{"compound": "spinel CdGa2O4", "space_group": "Fd-3m", "system": "at 4 GPa", "method": "HSE06", "theoretical smallest direct gap [eV]": 3.618, "direction-averaged hole mass mh (harmonic mean) [m₀]": 1.368, "lab value": "CdGa2O4 (Fd-3m) at ambient pressure: band gap 3.5 eV (powder, diffuse reflectance)"}
{"compound": "ThTeF₂", "space_group": "No. 59", "method": "LDA", "theoretical smallest direct gap [eV]": 1.196}